{"compound": "C26H16S2", "space_group": "P21/c", "method": "rVV10", "volume [Å³/atom]": 10.1, "experiment": "volume = 10.67 Å³/atom (293 K, diffraction)"}
{"compound": "Ga2TaAsO8", "space_group": "No. 65", "system": "ε_biax = -2.4% in the (010) plane", "method": "LDA", "volume [Å³/atom]": 9.7}
{"compound": "K2Ag2ZrSe4", "space_group": "C2/m", "method": "r2SCAN", "volume [Å³/atom]": 25.6}
{"compound": "ZrPoS", "space_group": "P3m1", "method": "r2SCAN+rVV10", "volume [Å³/atom]": 27.9}
{"compound": "ScInSe3", "space_group": "R3m", "method": "r2SCAN+rVV10", "volume [Å³/atom]": 26.4}
{"compound": "Rb2ThI5Br", "space_group": "No. 107", "method": "r2SCAN+rVV10", "volume [Å³/atom]": 44.9}
{"compound": "SnGeC", "space_group": "F222", "method": "LDA", "volume [Å³/atom]": 18.4}
{"compound": "FeRu4In5", "space_group": "No. 123", "system": "pressurized to 5 GPa", "method": "PBEsol", "volume [Å³/atom]": 15.6}
{"compound": "Ti2Ga", "space_group": "P63/mmc", "method": "r2SCAN+D4", "volume [Å³/atom]": 16.0, "experiment": "volume = 16.15 Å³/atom (diffraction)"}
{"compound": "LaPdZnGe2", "space_group": "I-4m2", "method": "r2SCAN+SOC", "volume [Å³/atom]": 19.3}
{"compound": "Y3GaS6", "space_group": "R3", "method": "r2SCAN", "volume [Å³/atom]": 23.4}
{"compound": "CaYMgZn", "space_group": "No. 216", "method": "r2SCAN", "volume [Å³/atom]": 25.9}
{"compound": "Ag2Br2Cl", "space_group": "No. 12", "method": "r2SCAN+rVV10", "volume [Å³/atom]": 25.0}
{"compound": "matlockite-type LaOCl", "method": "optB86b-vdW", "volume [Å³/atom]": 19.3, "experiment": "volume = 19.46 Å³/atom (diffraction)"}
{"compound": "Cu2MgAlSe4", "space_group": "I-42m", "method": "r2SCAN", "volume [Å³/atom]": 22.5}
{"compound": "SrZnC2O6", "space_group": "R-3", "method": "HSE06", "volume [Å³/atom]": 11.7}
{"compound": "TlCuPtCl6", "space_group": "No. 149", "method": "r2SCAN+rVV10", "volume [Å³/atom]": 26.2}
{"compound": "NdCoGe", "space_group": "No. 129", "method": "r2SCAN", "volume [Å³/atom]": 20.1, "experiment": "volume = 19.38 Å³/atom (diffraction)"}
{"compound": "Ba2La3Ti2Nb2O15", "space_group": "P-3c1", "method": "r2SCAN+U", "volume [Å³/atom]": 13.4}
{"compound": "SrAlGaB2O7", "space_group": "No. 146", "system": "ε_biax = +1.5% in the (0001) plane", "method": "r2SCAN0", "volume [Å³/atom]": 14.3}
{"compound": "RbRuF6", "space_group": "No. 166", "method": "HSE06", "volume [Å³/atom]": 17.4}
{"compound": "cubic perovskite LiEuH3", "method": "r2SCAN", "volume [Å³/atom]": 10.3, "experiment": "volume = 10.87 Å³/atom (diffraction)"}
{"compound": "Zr2Cu3", "space_group": "No. 129", "method": "r2SCAN", "volume [Å³/atom]": 16.1}
{"compound": "Hf4SnPbAs6", "space_group": "No. 121", "system": "ε_biax = -0.8% in the (100) plane", "method": "r2SCAN", "volume [Å³/atom]": 20.2}